DFT results

Q: What does r²SCAN give for substitutional cobalt on the palladium site (CoPd) in Pd2AgZn (Fm-3m) (1 out of 16) (remark: doubtful: the run may have ended in a false, metastable or unconverged electronic or spin state)?
A: The density of states within about 0.4 eV of the Fermi level is 0.305 states/eV per atom, the spin polarisation near the Fermi level is -23.67 %, the net spin moment of the cell is 1.284 μB and the largest spin moment on one atom is 1.836 μB.

Task: estimate the r²SCAN result for Nb4InGeN2 (P-6m2).
Answer: density of states within about 0.2 eV of the Fermi level 0.453 states/eV per atom

Q: What does HSE give for TiRuOsGe (F-43m)?
A: The calculated band gap is 0.7 eV.

Q: What does r2SCAN+U+rVV10 give for Cs2PbFeBr6 (Immm)?
A: The hole mass (along c) is 1.2 m_e, the hole mass (along a) is 1.4 m_e and the hole mass (along b) is 1.6 m_e.

Task: estimate the r²SCAN result for Ho2Be2SiO7 (P-42_1m).
Answer: strongest infrared line 929 cm-1, strongest infrared line's intensity 1611 km/mol, total infrared intensity 9340 km/mol and highest polar longitudinal frequency 1108 cm-1

Task: estimate the r2SCAN with hybrid band edges result for the Al0.6Nb0.4O1.9/GaAs interface (remark: a learned potential made the glass; this method failed its lab check).
Answer: electron barrier 1.296 eV and hole barrier 3.758 eV

Task: estimate the r2SCAN+D4 result for cubic CaTiO3 (Pm-3m).
Answer: volume 11 Å³ per atom
Measurements on CaTiO3 (Pnma) find a volume of 11.18 Å³/atom (diffraction).

Task: estimate the r2SCAN + SOC result for Ba3SrSn2 (Ibam) (remark: The undoped crystal's own electrons and holes change the coefficient by 10 μV/K or more up to 10¹⁸ per cm³ at 300 K, up to 10¹⁹ at 600 K and up to 10²⁰ at 900 K, and the second set's often at heavier doping and lower temperature too. Those values hang on the gap, and on giving electrons and holes the same relaxation time. r2SCAN usually makes a gap too narrow).
Answer: undoped Seebeck coefficient with scattering by density of states (300 K) -150 μV/K

Task: estimate the r2SCAN with HSE06 band edges result for Zr on La's site in La3AlO6 (Cmc21) (site 8b at 0.19 0.39 0.04).
Answer: emission width at 300 K (hole capture at charge 0) 0.67 eV

Q: What does r2SCAN shifted to the HSE06 gap give for K2WO3S (C2/m)?
A: The onset of direct absorption at 1 per μm is 4.81 eV, the calculated onset above band gap is 0.18 eV, the onset of direct absorption at 10 per μm is 4.98 eV, the direct absorption at 589 nm is 0.00 per μm and the efficiency of an ideal solar cell 0.5 μm thick by direct absorption is 0.0 %.

Q: What does r²SCAN give for InGaMoO6 (P4_2nm)?
A: The mean Bader basin volume (In) is 11.4 Å³, the mean Bader basin volume (Ga) is 7.0 Å³, the mean Bader basin volume (Mo) is 8.4 Å³ and the mean Bader basin volume (O) is 12.4 Å³.

Task: estimate the r2SCAN+D3(BJ)-ATM+SOC result for BaMg2Si2O7 (C2/c) (-2% uniaxial strain along [100]).
Answer: calculated smallest direct gap 5.643 eV

Task: estimate the r²SCAN result for CsUNbO6 (P2_1/c).
Answer: shear modulus 17.2 GPa, Young's modulus 44.1 GPa, Poisson ratio 0.28, density 5.43 g/cm³, hydrostatic bulk modulus 25.5 GPa and universal anisotropy index 3.6

Q: What does rev-vdW-DF2 give for substitutional scandium on the zirconium site (ScZr) in rock salt ZrC (Fm-3m) (1 out of 16) (remark: doubtful: it includes the strain energy of another functional's geometry)?
A: The substitution energy is 0.9 eV.

Q: What does r²SCAN give for LaY2MgN (P4/mmm)?
A: The interband ε2 (0.5 eV) is 28, the interband ε2 (0.75 eV) is 29, the interband ε2 (1 eV) is 18, the interband ε2 (1.25 eV) is 12, the interband ε2 (1.5 eV) is 13 and the interband ε2 (2 eV) is 18.

Q: What does r²SCAN give for HfZr3Rh4 (P4/mmm)?
A: The permittivity at 633 nm (ε1) is -3.1 and the permittivity at 633 nm (ε2) is 9.9.

Task: estimate the Boltzmann equation in r2SCAN+U result for Mn3WO6 (R-3) (remark: without scattering by spins).
Answer: ratio of the best direction's lattice thermal conductivity to the worst's at 300 K by the Boltzmann equation in r2SCAN+U 1.16, lattice thermal conductivity in its worst direction at 300 K by the Boltzmann equation in r2SCAN+U 1.82 W/(m K), mean lattice thermal conductivity at 300 K by the Boltzmann equation in r2SCAN+U 2.01 W/(m K) and mean lattice thermal conductivity in r2SCAN+U at 300 K in grains of 50 nm 1.6 W/(m K)

Q: What does HSE give for Li2Zn2AsP (Cm)?
A: The density is 4.332 g/cm³, the mean distance to the nearest neighbour is 2.497 Å, the lattice constant a is 15.05 Å, the lattice constant b is 4.084 Å, the lattice constant c is 7.078 Å and the β of the conventional cell is 118.0 °.

Task: estimate the r²SCAN result for PbAlO(BO3) (Pnma) (at T = 600 K).
Answer: lattice thermal conductivity 2.7 W/(m K), isotopically pure lattice thermal conductivity 2.8 W/(m K), lattice thermal conductivity in 100 nm grains 2.3 W/(m K), lattice thermal diffusivity 0.89 mm²/s, isochoric heat capacity 3.08 MJ/(m³ K) and heat capacity weighted anharmonic linewidth percent of frequency 3.6

Q: What does PET-OMat-S (machine-learned potential) give for Rh2PtCoAl4 (R-3m)?
A: The formation energy is -0.9 eV per atom.

Q: What does r²SCAN give for La2Rh3In (R-3m)?
A: The permittivity at 633 nm (ε1) is -0.98 and the permittivity at 633 nm (ε2) is 24.

Task: estimate the r²SCAN result for Sc4In2CN (P-3m1).
Answer: colour CIELAB (L*) 75, colour CIELAB (a*) 1, colour CIELAB (b*) 8 and colour CIELAB (C*) 8

Q: What does r2SCAN+rVV10 with HSE06 band edges give for interstitial scandium (Sc_i) in BaSc2Te4 (Pnma) (under the most favorable growth conditions for the defect) (remark: further charges may be stable)?
A: The formation energy with Fermi level at valence band top (charge +3) is -0.20 eV, the formation energy with Fermi level at valence band top (charge +2) is 0.12 eV and the formation energy with Fermi level at valence band top (charge +1) is 0.97 eV.

Q: What does r²SCAN give for Cr2Rh3 (I4/mmm)?
A: The permittivity at 633 nm (ε1) is -15 and the permittivity at 633 nm (ε2) is 29.

Q: What does r²SCAN give for KNb3O8 (Cmcm)?
A: The elastic constant (C44) is 8.7 GPa, the elastic constant (C55) is 43.7 GPa and the elastic constant (C66) is 16.8 GPa.

Task: estimate the r2SCAN + SOC result for TlBi2O4Br (P4/mmm).
Answer: valence spin splitting 0.00 meV, valence spin splitting coefficient α 0.00 eV Å, conduction spin splitting 0.00 meV and conduction spin splitting coefficient α 0.00 eV Å

Q: What does r2SCAN+rVV10 give for the (0001) facet of Mn3SbTe3 (P6_3/m) (Mn3SbTe3-terminated, with Mn3SbTe3 beneath)?
A: The tensile surface stress averaged over directions is 0.2 N/m.

Task: estimate the r2SCAN+U result for LiMnScCl6 (P-31c).
Answer: volume 22 Å³ per atom

Q: What does r²SCAN give for Pd6Cu5P (Immm)?
A: The nearest neighbours (Pd–P) is 2.42 Å and the nearest neighbours (Pd–Cu) is 2.51 Å.

Q: What does GGA-PBEsol give for LiCaAs (P4/nmm) (remark: doubtful)?
A: The hole mass (harmonic mean over directions) is 2.337 m_e.

Q: What does r²SCAN give for AcZrNbO6 (P-31c)?
A: The net magnetic moment is 0.0 μB per atom.

Task: estimate the r2SCAN+rVV10 result for non-crystalline HfAlSiZrOx (Hf:Al:Si:Zr = 62:22:8:8) (remark: a learned potential made the glass).
Answer: mean Born charge (Al) 3.00 e, mean Born charge (Hf) 4.86 e, mean Born charge (O) -2.30 e, mean Born charge (Si) 3.56 e and mean Born charge (Zr) 5.01 e